{"compound": "Mn2AlSi", "space_group": "I4mm", "method": "r²SCAN", "theoretical band gap [eV]": 0.00}
{"compound": "Y2Mo4O15", "space_group": "P21/c", "method": "HSE", "theoretical band gap [eV]": 4.80, "experimental value": "band gap = 3.5 eV (monoclinic, powder, UV-vis diffuse reflectance)"}
{"compound": "AlRhNiZn", "space_group": "Imm2", "method": "HSE", "theoretical band gap [eV]": 0.00}
{"compound": "SrMo6Te6", "space_group": "P-6", "method": "r²SCAN+rVV10", "theoretical band gap [eV]": 0.00}